Q: What does r2SCAN+rVV10 give for TlC2N3 in Imm2, no. 44?
A: The net magnetization is 0.00 Bohr magnetons per atom.

Q: What does r2SCAN+U give for SrLaFe2O6 in P321, no. 150?
A: The calculated density is 6.11 g cm⁻³, the decomposition energy ΔE_d (compound minus competing phases) is 6 meV atom⁻¹ and the total DOS at the Fermi energy is 0.10 per eV per atom.

Q: What does PBE0@PBE give for Na3Y3Se5S in Cm, no. 8 (at 1 GPa)?
A: The calculated band gap is 3.55 eV.

Q: What does r2SCAN+rVV10 give for a two-dimensional (2D) nanosheet of beta-lead monoxide (4 layers)?
A: The cleavage energy E_cl is 0.38 J m⁻².

Q: What does HSE06 give for Tl2PoBr6 in Fm-3m, no. 225?
A: The calculated E_g^dir is 3.24 eV.

Q: What does SevenNet-0+D3(BJ) (machine-learned potential) give for Ga2TeSe in R3m (+1% biaxial strain in the (0001) plane)?
A: The strain-induced change in total energy is 1.237 meV atom⁻¹ and the average in-plane stress (tensile positive) is 0.726 GPa.

Task: estimate the r²SCAN result for PbCdF4 in P2/c, no. 13.
Answer: ΔE_f -2.51 eV per atom

Task: estimate the r2SCAN+rVV10 result for K2LiGaAs2 in Pmmn, no. 59.
Answer: calculated density 3.20 g cm⁻³, decomposition energy ΔE_d (compound minus competing phases) 86 meV atom⁻¹ and cohesive energy 2.74 eV per atom

Task: estimate the HSE06@PBE result for AlB2P2As in I-4m2, no. 119.
Answer: calculated band gap 1.27 eV

Q: What does r²SCAN give for Rb3TbF6 in I4/m, no. 87?
A: The ΔE_f is -3.54 eV per atom.

Task: estimate the r²SCAN result for gadolinium(III) sulfide in Pnma, no. 62.
Answer: mean atomic volume 22.2 Å^3/atom
Experiment gives it a volume of 22.06 Å³/atom (293 K, diffraction).

Q: What does PBEsol give for rhombohedral aluminium carbide (-0.8% biaxial strain in the (0001) plane)?
A: The lowest zone-center optical phonon frequency (negative if imaginary) is 166.6 cm^-1, the average lattice thermal conductivity at room temperature is 28.29 W m⁻¹ K⁻¹, the κ_L (⊥ c, 300 K) is 30.09 W m⁻¹ K⁻¹, the c-axis κ_lat at room temperature is 24.69 W m⁻¹ K⁻¹ and the average lattice thermal conductivity of the isotopically pure crystal at room temperature is 28.35 W m⁻¹ K⁻¹.

Task: estimate the r²SCAN result for Ni3InH in Pm-3m, no. 221.
Answer: calculated density 9.35 g cm⁻³, decomposition energy ΔE_d (compound minus competing phases) -38 meV atom⁻¹, cohesive energy 3.88 eV per atom and total DOS at the Fermi energy 0.19 per eV per atom

Q: What does r2SCAN+rVV10 give for K5Sb4 in C2/m, no. 12?
A: The ΔE_f is -0.57 eV per atom.

Q: What does HSE06@PBE give for a (001) slab of germanium oxide in Pa-3, no. 205 (7.1 Å film)?
A: The CBM depth below vacuum is 6.20 eV.

Q: What does PBEsol give for HfTiN2 in P4/mmm (1 + 1 superlattice)?
A: The ρ × λ parallel to the c axis is 6.114 10⁻¹⁶ Ω m².